When tetragonal LuNbO8Si2 (I-4, #82) (on the lattice of ScSi2NbO8) is calculated with r2SCAN+rVV10, the calculated direct gap Eg,dir is 3.250 eV. We ran PBEsol on monoclinic ScNbO4 (scandium niobate) (C2/c, #15) and found that its calculated direct gap Eg,dir is 3.418 eV. In the lab, ScNbO4 (monoclinic wolframite-type, P2/c) shows a band gap of 4.8 eV (powder, UV-vis diffuse reflectance).